Calculated properties

formula & space group & system & method & remark & result & experiment \\
\hline
β-In0.25Ga1.75O3/β-Ga2O3 on β-Ga2O3(001) & - & - & a dielectric-dependent hybrid with spin–orbit coupling & this method failed a lab check: barrier for holes & valence-band offset (first layer minus the second layer) 0.0103 eV & - \\
PbSnHg$_2$Cu$_4$Se$_8$ & Imm2 & - & v2-sregTM & - & mean density of states in a window of roughly ±0.4 eV centred on E$_F$ 0.404 states/eV per atom & - \\
NiTaB & Pnma & - & r2SCAN & - & net magnetic moment μ 0.00 μB/atom & - \\
MnPd4Al3 & R-3m & - & r2SCAN with spin–orbit coupling & - & anisotropy constant K 0.15 MJ/m³; magnetocrystalline energy 0.11 meV per magnetic atom; anisotropy field 0.84 T; magnetic hardness parameter √(K/(μ₀M_s²)) 0.98; BH_max limit 39 kJ/m³; magnetic polarization J (spin only) 0.44 T & - \\
FeAl (iron monoaluminide) & Imma & - & PET-OMat-S (machine-learned potential) & - & V/N 12.5 Å³ per atom & FeAl (Pm-3m): volume = 12.32 Å³/atom (diffraction) \\
ZnMoF6 & R-3 & - & r2SCAN+U and HSE06 & - & electronic dielectric constant 2.43; ionic dielectric constant ε$_{ion}$ 4.43; refractive index 1.56; refractive index anisotropy (Δn) 0.023; normal-incidence reflectivity from ε$_∞$ 0.048; electronic part of the polarisability (α$_{el}$) 8.10 Å³ per formula unit & - \\
ordered Ga$_{0.5}$Al$_{0.5}$F$_3$ & R$\bar{3}$ & - & r2SCAN & - & minimum aluminum–fluorine bond distance d$_{min}$ 1.81 Å; minimum gallium–fluorine bond distance d$_{min}$ 1.89 Å & - \\
MgYTe$_2$ & Amm2 & - & r2SCAN+rVV10 & - & unscreened plasma frequency 0.79 eV; RMS Fermi velocity 2.15 ×10⁵ m/s; ρλ 185 ×10⁻¹⁶ Ω m²; ħω_p,min 0.23 eV; maximum plasma frequency 1.01 eV; best-axis ρλ 117 ×10⁻¹⁶ Ω m² & - \\
kononovite (NaMgSO$_4$F) & - & - & r2SCAN & - & avg. Bader vol. (Na) 8.4 Å3; avg. Bader vol. (Mg) 4.6 Å3; avg. Bader vol. (S) 3.4 Å3; avg. Bader vol. (O) 15.3 Å3; avg. Bader vol. (F) 13.8 Å3 & - \\
stumpflite (PtSb) & - & - & r2SCAN & - & C$_{abs}$/V of a small sphere in water (400–700 nm) 21 μm²/μm³; C$_{abs}$/V of a small sphere in water (700–1350 nm) 3.3 μm²/μm³ & - \\
amorphous Al75Si25 oxynitride with 17% N & - & - & r2SCAN & a learned potential made the glass & zero-frequency dielectric constant 8.417 & - \\
V9Te8 & P1 & - & r2SCAN & - & avg. Bader vol. (V) 12.8 Å3; avg. Bader vol. (Te) 34.8 Å3 & - \\
Ni$_{13}$Co$_3$ & Amm2 & (111) surface plane & r2SCAN & - & surface energy 2.30 J/m2 & - \\
ZrCo6Si4 & P-6m2 & - & r2SCAN & - & C11 354 GPa; C12 129 GPa; C13 144 GPa; C33 350 GPa; C44 133 GPa & - \\
Cd$_2$Rb$_2$OSe$_2$ & C2/m & (010) surface plane, 6.4 Å film & r2SCAN+D4 & - & E$_{vac}$ − E$_{CBM}$ 2.72 eV & - \\
LiNbO3-type FeGaO3 & R3c & - & r2SCAN & - & net magnetic moment μ 0.00 μB/atom & FeGaO3 (orthorhombic Pc2_1n, Pna21): saturation moment per atom = 0.09 μB (ceramic, 5 K, vibrating sample magnetometry) \\